First-principles data

| Formula | Symmetry | System | Method | Remark | Result | expt. |
|---|---|---|---|---|---|---|
| KPt<sub>2</sub>Cu<sub>2</sub>Sb<sub>2</sub> | R-3m | - | r2SCAN | - | net magnetic moment μ 0.0 μB per atom | - |
| Pt3HgGa2 | P6/mmm | - | r2SCAN | - | minimum eigenvalue of the electron-phonon resistivity tensor ρ<sub>e</sub>-ph at 300 K 5.76 micro-ohm cm; ρ<sub>max</sub>/ρ<sub>min</sub> over crystal directions 4.37; r2SCAN electron-phonon resistivity at 77 K in the Ziman approximation 2.46 micro-ohm cm; temperature coefficient of the phonon-limited resistivity at 300 K in r2SCAN 0.35 % per K; τ<sub>Drude</sub> (300 K, r2SCAN) 12.0 fs; r2SCAN plasma frequency 5.87 eV | - |
| BaSnS<sub>3</sub> | Pnma | temperature: 300 | self-consistent phonons (a learned potential corrected by r²SCAN+rVV10, on DFT's structure as the potential relaxed it when warm) | - | SCPH lowest static phonon frequency of the superlattice at 300 K with an interatomic potential corrected to the r2SCAN level 27 cm-1; lowest static phonon frequency among unit-cell-doubling modes at 300 K from SCPH using an r²SCAN-corrected interatomic potential 27 cm-1; static ω(Γ) of the lowest optical branch at T = 300 K (SCPH, ML potential corrected to r2SCAN) 47 cm-1; anharmonicity measure σ at 300 K from SCPH with an r2SCAN+rVV10-corrected potential 0.22; V(300 K) from SCPH with an ML potential corrected to r²SCAN 24.72 Å³/atom; SCPH phonon free energy at 300 K using a machine-learned potential corrected to r2SCAN -19.2 meV/atom | - |
| GaAs–AlAs alloy (45% AlAs) doped with Zn to 10^19.7 cm⁻³ and grown at 900 °C at anion share 0.7 | - | - | VASP (PBEsol with hybrid band edges) | in holes, at the solubility limit | log₁₀ of the upper limit on doping in cm⁻³ 19.75 | - |
| antifluorite disodium sulfide | - | - | GW (G0W0 from PBEsol) | - | calculated bandgap 4.2 eV | - |
| CaPtGe | I41md | - | PBEsol | - | ΔH<sub>f</sub> -0.9 eV/atom | - |
| Mg<sub>2</sub>MnPI<sub>3</sub> | P3m1 | - | r²SCAN+rVV10 | - | D<sub>calc</sub> 4.39 g cm⁻³; energy of cohesion 3.14 eV/atom | - |
| UFeB<sub>4</sub> | Cmmm | - | r2SCAN | - | D<sub>calc</sub> 9.70 g cm⁻³; energy relative to competing phases -11 meV/atom; energy of cohesion 6.31 eV/atom; density of states at the Fermi level 0.28 per eV per atom | - |
| Cr | Im-3m | at 8 GPa | PET-OMAD-S (machine-learned potential) | - | G<sub>Hill</sub> 103.5 GPa; E<sub>VRH</sub> 276.8 GPa; elastic constant C<sub>11</sub> 481.6 GPa; elastic constant C<sub>12</sub> 184.9 GPa; elastic constant C<sub>44</sub> 81.02 GPa; Poisson's ratio (Voigt–Reuss–Hill average) 0.337 | Cr (Im-3m) at ambient pressure: C44 100.8 GPa (single crystal, 300 K); Cr (bcc, Im-3m) at ambient pressure: shear modulus 115 GPa (polycrystal), Young's modulus 290 GPa (293 K), C11 339.8 GPa (298 K), C12 67 GPa, Poisson's ratio 0.21 |
| Sc<sub>6</sub>Sn<sub>2</sub>As | P-62m | - | r2SCAN | - | calculated bandgap 0.0 eV | - |
| MgAlSi | P4/nmm | - | PBEsol | without LO-TO splitting | highest phonon wavenumber at q = 0 (without LO–TO splitting) 362 cm-1 | - |
| ordered Sn<sub>0.5</sub>Ge<sub>0.5</sub>O<sub>2</sub> | Cmmm | O-site N (next to 1 Ge and 2 Sn), 1 in 16 | PBEsol | doubtful | maximum local spin moment 0.535 μ_B | - |
| ZrMo<sub>2</sub>O<sub>8</sub> (zirconium molybdate) | P-3m1 | 2D sheet, 1 layer | vdW-DF-cx | - | cleaving energy 0.5 J/m^2 | - |
| MgO | Fm-3m | +2.25% shear strain between [001] and [110] | r²SCAN+D4 | - | energy difference ΔE with respect to the unstrained lattice 2.309 meV/atom; shearing stress 3.610 GPa | - |
| c-boron nitride | - | - | GW (G0W0 from PBEsol) | - | calculated bandgap 6.0 eV | band gap 6.4 eV (zincblende, 300 K, indirect) |
| Ta<sub>2</sub>NbN<sub>3</sub> | P-6m2 | - | PBEsol | - | electronic DOS in a window of about ±0.2 eV centered on the Fermi energy 0.060 states/eV per atom; G<sub>Hill</sub> 248.3 GPa; E<sub>VRH</sub> 604.1 GPa; elastic constant C<sub>11</sub> 652.1 GPa; elastic constant C<sub>12</sub> 216.3 GPa; elastic constant C<sub>13</sub> 156.1 GPa | - |
| YInGe<sub>2</sub>Te<sub>6</sub> | R3 | - | r²SCAN+rVV10 | - | ΔH<sub>f</sub> -0.6 eV/atom | - |
| L12 Fe<sub>3</sub>Ga | - | transition: Curie | PBE force theorem | - | Weiss constant θ from force-theorem J<sub>ij</sub> 1734 K; magnon bandwidth W (force theorem) 521 meV; spin-wave stiffness D from the magnetic force theorem 598 meV Å² | - |
| LuB<sub>2</sub>C<sub>2</sub> | P4/mbm | - | r2SCAN | - | shear elastic modulus 129 GPa; elastic modulus 316 GPa | - |
| CsAlAs2O7 | P21/c | gap: G0W0 | the Bethe-Salpeter equation (on r²SCAN's bands, from G0W0's gap) | - | calculated energy of the lowest optically active exciton (with E<sub>g</sub> from G0W0) 6.23 eV | - |
| AgSbS<sub>2</sub> (silver antimony sulfide) | P2/c | - | r²SCAN+rVV10 | - | D<sub>calc</sub> 4.99 g cm⁻³; energy relative to competing phases 90 meV/atom; energy of cohesion 3.20 eV/atom | AgSbS2 (miargyrite, C2/c): density 5.26 g/cm³ |
| Au<sub>2</sub>S (aurous sulfide) | Pn-3m | - | PET-MAD-S 1.6 (machine-learned potential) | - | longitudinal sound velocity v<sub>l</sub> (polycrystalline) 2.839 km s⁻¹; v<sub>t</sub> (polycrystal) 0.754 km s⁻¹; Debye temperature (elastic) 87.83 K | - |
| Cs<sub>2</sub>CaI<sub>4</sub> | I4/mmm | - | r²SCAN+rVV10 | - | net magnetic moment μ 0.0 μB per atom | - |
| LiSrVS<sub>4</sub> | I-4 | - | r²SCAN+rVV10 | - | net magnetic moment μ 0.0 μB per atom | - |
| TiSnSe<sub>4</sub> | P2<sub>1</sub>/m | 2D sheet, 1 layer | PBE+D3(BJ) | - | cleaving energy 0.4 J/m^2 | - |
| Ge | I4/mmm | - | Tersoff (force field) | - | V/N 24 Å³/atom | Ge (Fd-3m): volume 22.64 Å³/atom (298 K, diffraction) |
| CaCuN | P63/mmc | - | r2SCAN | - | calculated bandgap 0.0 eV | - |
| MgCd(SCN)<sub>4</sub> | I-4 | - | HSE06, on the structure from r²SCAN | - | ε<sub>∞</sub> (HSE06) 3.01 | - |
| InTeBr | P2<sub>1</sub>/c | - | PBE | - | D<sub>calc</sub> 4.39 g cm⁻³; energy relative to competing phases -33 meV/atom; energy of cohesion 2.62 eV/atom | - |
| ordered Ti<sub>0.25</sub>Zr<sub>0.75</sub>N | P4/mmm | - | PBEsol | - | V/N 11 Å³/atom | - |
| rock-salt zinc(II) oxide | - | - | LDA | - | CBM effective mass 0.21 m_e | ZnO (hexagonal (C6v), P63mc): electron mass 0.28 m_e (single crystal) |
| LaPb<sub>3</sub> | Pm-3m | - | optB88-vdW | - | V/N 32 Å³/atom | volume 30.16 Å³/atom (diffraction) |